According to r2SCAN, Y6PtAg5 intermetallic (space group Cmmm) (remark: metallic, and in good metals electrons carry most of the heat) has a bulk over shear modulus of 2.60, a longitudinal sound speed of 3.98 km/s, a transverse sound speed of 2.01 km/s, a mean sound speed of 2.25 km/s, a Debye temperature of 234 K and a minimum lattice thermal conductivity of 0.54 W/(m K). At the r2SCAN level, CoRhAs (space group Pnma) (remark: metallic, and in good metals electrons carry most of the heat) shows a bulk over shear modulus of 3.23, a longitudinal sound speed of 5.32 km/s, a transverse sound speed of 2.49 km/s, a mean sound speed of 2.81 km/s, a Debye temperature of 356 K and a minimum lattice thermal conductivity of 1.0 W/(m K). According to r2SCAN, Zr4PdSi (zirconium palladium silicide) (space group P4/mcc) (remark: metallic, and in good metals electrons carry most of the heat) has a bulk over shear modulus of 2.46, a longitudinal sound speed of 5.35 km/s, a transverse sound speed of 2.75 km/s, a mean sound speed of 3.08 km/s, a Debye temperature of 338 K and a minimum lattice thermal conductivity of 0.82 W/(m K). At the r2SCAN level, NdFe2Ge2 (space group I4/mmm) (remark: metallic, and in good metals electrons carry most of the heat) shows a bulk over shear modulus of 1.95, a longitudinal sound speed of 4.87 km/s, a transverse sound speed of 2.69 km/s, a mean sound speed of 2.99 km/s, a Debye temperature of 343 K and a minimum lattice thermal conductivity of 0.84 W/(m K). At the r2SCAN level, Pd4In3 intermetallic (space group R-3) (remark: metallic, and in good metals electrons carry most of the heat) shows a bulk over shear modulus of 6.19, a longitudinal sound speed of 3.80 km/s, a transverse sound speed of 1.38 km/s, a mean sound speed of 1.57 km/s, a Debye temperature of 182 K and a minimum lattice thermal conductivity of 0.55 W/(m K). At the r2SCAN level, V2Co3Ni3 intermetallic (space group Pmmm) (remark: metallic, and in good metals electrons carry most of the heat) shows a bulk over shear modulus of 1.66, a longitudinal sound speed of 6.46 km/s, a transverse sound speed of 3.74 km/s, a mean sound speed of 4.15 km/s, a Debye temperature of 556 K and a minimum lattice thermal conductivity of 1.6 W/(m K). According to r2SCAN+rVV10, C12H20N12Na2NiO18 (space group P-1) has a bulk over shear modulus of 2.55, a longitudinal sound speed of 5.02 km/s, a transverse sound speed of 2.55 km/s, a mean sound speed of 2.86 km/s, a Debye temperature of 410 K and a minimum lattice thermal conductivity of 1.3 W/(m K). In the lab, BaNi2As2 (C2/m) shows a Debye temperature of 211 K. According to r2SCAN, ThCr2Si2-type BaNi2As2 (remark: metallic, and in good metals electrons carry most of the heat) has a bulk over shear modulus of 2.45, a longitudinal sound speed of 4.03 km/s, a transverse sound speed of 2.07 km/s, a mean sound speed of 2.32 km/s, a Debye temperature of 254 K and a minimum lattice thermal conductivity of 0.61 W/(m K).